Ta3InCdHgTl2O14 (P-1, No. 2) by r²SCAN+rVV10 → average volume per atom 12.9 Å³ per atom
ZrY2N3 (P-3m1, No. 164), pressure: 4 GPa by HSE12s → average volume per atom 13.1 Å³ per atom
Pb5Se7 (C2/m, No. 12) by PBEsol → average volume per atom 27.9 Å³ per atom
C12H14N2O2S4 (P21/c, No. 14) by r²SCAN+rVV10 → average volume per atom 10.6 Å³ per atom; vs experiment: volume = 11.36 Å³/atom (296 K, diffraction)